At the r²SCAN+U level, FeClO2 (P2/c) shows a separation of the two highest valence bands in the VBM spin channel of 0.13 eV.
At the r2SCAN level, Tl2PdF3Br (Amm2, #38) shows a volume per atom of 22 Å³ per atom.
According to r2SCAN, LaTiNbIr2 (I-4m2, #119) has an electronic density of states at the Fermi level N(E_F) of 0.54 per eV per atom.
At the r²SCAN+rVV10 level, Y4Sb2PSe (P2/m) shows a total DOS at the Fermi energy calculated with SOC of 0.24 per eV per atom.
According to r2SCAN, Pd8Ga (I4/mmm, #139) has a free-carrier plasma energy without interband screening of 5.79 eV, a minimum principal-axis bare plasma energy ħω_p,min of 5.57 eV, a Q_LSP (−ε′/ε″) at 633 nm of 0.79, a solar absorptance of an opaque sample of 28 %, a fraction of daylight transmitted by a 10-nm-thick film of 26 % and a spectral extent of optical hyperbolicity of 0.00 eV.
According to r2SCAN, La2IrPt (P21/m) has an average Bader volume of La of 21.4 Å³, an average Bader volume of Ir of 27.9 Å³ and an average Bader volume of Pt of 27.8 Å³.
According to r²SCAN with HSE06 band edges, interstitial Si (Si_i) in two-layer pseudowollastonite (CaSiO3) (at the allowed chemical potentials that minimize its formation energy) (remark: further charges may be stable) has a defect formation energy of the +4 charge state for E_F at the valence band edge of -10.51 eV, a defect formation energy of the +3 charge state for E_F at the valence band edge of -6.81 eV, a defect formation energy of the +2 charge state for E_F at the valence band edge of -4.37 eV, a defect formation energy of the +1 charge state for E_F at the valence band edge of 0.38 eV and a defect formation energy of the 0 charge state for E_F at the valence band edge of 4.88 eV.
At the r²SCAN+U level, LiEuVF6 (C2/c, #15) shows an enthalpy of formation of -3.5 eV per atom.
According to r²SCAN+rVV10, Cs3TlBr4 (P2/c, #13) has a computed smallest same-k valence-to-conduction gap with SOC of 3.88 eV.
According to r2SCAN, ZrAu4Al3 (R-3m, #166) has an interband contribution to ε_2 at 3 eV of 14 and an interband contribution to ε_2 at 5 eV of 5.4.
At the r2SCAN level, La4Sn (Imma, #74) shows an ω_p of 2.50 eV, an rms electron group velocity at E_F of 2.57 ×10⁵ m/s, a ρλ of 21.9 ×10⁻¹⁶ Ω m², a minimum plasma energy ħω_p of 2.10 eV, a largest intraband plasma frequency of 2.69 eV and a figure of merit ρλ along the optimal transport axis of 19.0 ×10⁻¹⁶ Ω m².
At the HSE06 level, an Al dopant on a Mg site (AlMg) in MgZnSeS (P3m1, #156) shows a transition level ε(0/1+) measured from the VBM of 2.81 eV and a transition level ε(0/1+) measured down from the CBM of 0.04 eV.
At the r2SCAN level, TlVO2(SO4)·3H2O (P21, #4) shows a most intense Raman peak of 878 cm-1, a strongest Raman peak area as % of total spectral area of 12, a scattering efficiency of the strongest Raman line of 150 ×10⁻⁹ per cm per sr, a Raman scattering efficiency integrated over the whole spectrum of 1200 ×10⁻⁹ per cm per sr and a directionally averaged high-frequency permittivity of 3.00.
At the r²SCAN+rVV10 level, C8H8O2S2 (P-1) shows a volume per atom of 10 Å³ per atom. Experimentally, it has a volume of 10.90 Å³/atom (293 K, diffraction).
At the r²SCAN+rVV10 level, amorphous Sb22Ge21As19Se38 (remark: a learned potential made the glass) shows a mean Z*_As of -0.40 e, a mean Z*_Ge of 2.11 e, a mean Z*_Sb of 1.75 e and a mean Z*_Se of -2.03 e.
According to LDA, PtSi (P212121, #19) has an enthalpy of formation of -0.7 eV per atom. When PtSi (Pnma) is measured, the formation enthalpy is -120 kJ/mol (298.15 K).